First-principles data

Formula  Symmetry  Case  Theory  Remark  Result  experimental value
double perovskite strontium copper tungstate  -  -  hybrid DFT (HSE06)  -  max abs(m) in Cu atomic spheres 0.77 μ_B  ordered moment 0.57 μB (for Cu, at 3 K, by neutron diffraction, on a powder)
Sc3Mg3Pt2  P-62m  -  DFT (r2SCAN)  -  real part of the dielectric function at 633 nm -10; Im(ε) at 633 nm 16  -
Hf3VAl2C2  P3m1  -  hybrid DFT (HSE06)  -  formation energy per atom -0.7 eV per atom  -
Ge11Si18As3  P1  neutral Ge vacancy, site 1a at 0.9 0.32 0.31, Ge-rich  DFT (r2SCAN)  ends as As on Ge's site beside a vacancy of As  formation enthalpy -0.7 eV  -